{"compound": "Bi2Cu2O2TeSe", "space_group": "P4mm", "method": "DFT-r2SCAN", "remark": "signs depend on the cell's orientation", "piezoelectric strain coefficient (d15) [pC/N]": 12.0, "piezoelectric strain coefficient (d31) [pC/N]": 0.0, "piezoelectric strain coefficient (d33) [pC/N]": 7.7}
{"compound": "BiCdIr", "space_group": "No. 216", "method": "Meep, on r2SCAN+rVV10", "wire-grid extinction ratio at 248 nm [dB]": 26.2, "wire-grid transmittance at 248 nm [%]": 45}
{"compound": "barium manganese arsenide (BaMn2As2)", "space_group": "No. 164", "method": "DFT-r2SCAN", "largest atomic moment [μB]": 4.09, "magnetisation [T]": 0.00, "lead of parallel spins over the best other order [meV per magnetic atom]": -268, "lab value": "BaMn2As2 (I4/mmm): ordered moment = 3.88 μB (for Mn, at 10 K, by neutron diffraction, on a powder)"}
{"compound": "silicon(IV) selenide (SiSe2)", "space_group": "No. 122", "system": "Se_i", "method": "r2SCAN+rVV10 with HSE06 band edges", "remark": "further charges may be stable", "emission width at 300 K (electron capture at charge +1) [eV]": 0.30}
{"compound": "CaLaNiSi", "space_group": "No. 160", "method": "r2SCAN+rVV10", "colour CIELAB (L*)": 73, "colour CIELAB (a*)": 4, "colour CIELAB (b*)": 0.00, "colour CIELAB (C*)": 4}
{"compound": "As2BaCu4", "space_group": "No. 65", "system": "+2.4% biaxial strain in the (100) plane, other dimensions held", "method": "DFT-PBEsol", "calculated band gap [eV]": 0.00}
{"compound": "AgCd2GaSe4", "space_group": "No. 121", "method": "DFT-r2SCAN", "remark": "signs depend on the cell's orientation", "second-harmonic coefficient (d14) [pm/V]": -34.2}
{"compound": "Ga3Rh2Y3", "space_group": "No. 63", "method": "DFT-r2SCAN", "nearest neighbours (Rh–Ga) [Å]": 2.47, "nearest neighbours (Y–Ga) [Å]": 3.00}